Formula  Space group  Case  Theory  Remark  K$_{0}$ [GPa]  experiment
C15 Mo$_{2}$Zr  Fd-3m, cubic  -  HSE06  -  208  bulk modulus = 200.4 GPa
ZnCdMg$_{6}$O$_{8}$  P4/mmm, tetragonal  -  r2SCAN  -  166  -
IrCu$_{2}$Mn$_{3}$Si$_{6}$  C2/m, monoclinic  -  HSE06  -  219  -
RuSr$_{3}$LiO$_{6}$  R-3c, rhombohedral  -  r2SCAN  -  106  -
rock-salt SrS  -  -  r2SCAN+rVV10  -  54  bulk modulus = 58 GPa
PdBa$_{4}$As  P2/m, monoclinic  -  r2SCAN+rVV10  -  14  -
Al$_{3}$PdRhNiZr$_{3}$  P-6, hexagonal  -  r2SCAN  -  151  -
Sc$_{8}$AsP$_{5}$Se$_{2}$  Immm, orthorhombic  -  SevenNet-l3i5 (machine-learned potential)  -  95  -
Ga$_{4}$CdSb$_{4}$Se  R3m, rhombohedral  -  PET-OMAD-S (machine-learned potential)  -  48  -
Ni$_{9}$NbSi$_{2}$  P4/mmm, tetragonal  -  r2SCAN  -  235  -
SnCrAgS$_{4}$  Imma, orthorhombic  -  r2SCAN  -  79  -
Nb2Mn3Ge  R-3m  -  PBEsol  -  231  -
AlZnNiSc  F-43m, cubic  -  r2SCAN  -  120  -
rock-salt TaC  Fm-3m  -  r2SCAN0  -  363  bulk modulus = 330 GPa (298 K, isothermal)
TiNb2C3  P-3m1  -  r2SCAN  -  295  -
NbV$_{2}$Sb  Ama2, orthorhombic  -  SevenNet-0 (machine-learned potential)  -  137  -
Mo6C5  C2/m  -  SevenNet-l3i5 (machine-learned potential)  -  250  -
InGe$_{2}$NbO$_{8}$  I-4m2, tetragonal  -  PET-OMat-S (machine-learned potential)  -  187  -
Fe3ScO6  Ia-3  -  r2SCAN+U  -  198  -
Bi$_{2}$Mn$_{2}$Ca  P-3m1, trigonal  -  r2SCAN+rVV10  -  44  bulk modulus = 38.6 GPa (trigonal La2O3-type, single crystal, 296 K, single-crystal XRD compression curve)
Al$_{16}$CoTi$_{16}$Hf$_{15}$  P-3m1, trigonal  -  r2SCAN  -  114  -
mullite-type PbAlO$_{4}$B  -  -  BEEF-vdW, Reuss's bound, as under hydrostatic pressure  -  56  -
ZnNi$_{2}$Fe$_{2}$Ta  Imm2, orthorhombic  1:1 superlattice  LDA  doubtful  258  -
Ti3GeO8  C222  -  r2SCAN  -  200  -
RhClBr$_{2}$  C2/m, monoclinic  -  MACE-MPA-0+D3(BJ) (machine-learned potential)  -  29  -
PbCrPa2O8  Cmmm  -  r2SCAN  -  154  -
alpha-MoSi2  I4/mmm  -  r2SCAN  -  220  bulk modulus = 191.8 GPa (tetragonal, sample density 5.991 g/cm3, about 96% dense)
Ni$_{12}$Co$_{3}$Fe  P4/mmm, tetragonal  -  EAM (force field)  -  175  -
BiPd2Te3  P-3m1  -  r2SCAN+rVV10  -  62  -
Al$_{4}$Pt$_{13}$Y$_{6}$  Im-3m, cubic  -  r2SCAN  -  157  -
InSc$_{5}$N$_{6}$  Pmmm, orthorhombic  -  PBEsol  -  207  -
V$_{2}$Nb$_{2}$CN$_{3}$  P3m1, trigonal  -  PBEsol  -  329  -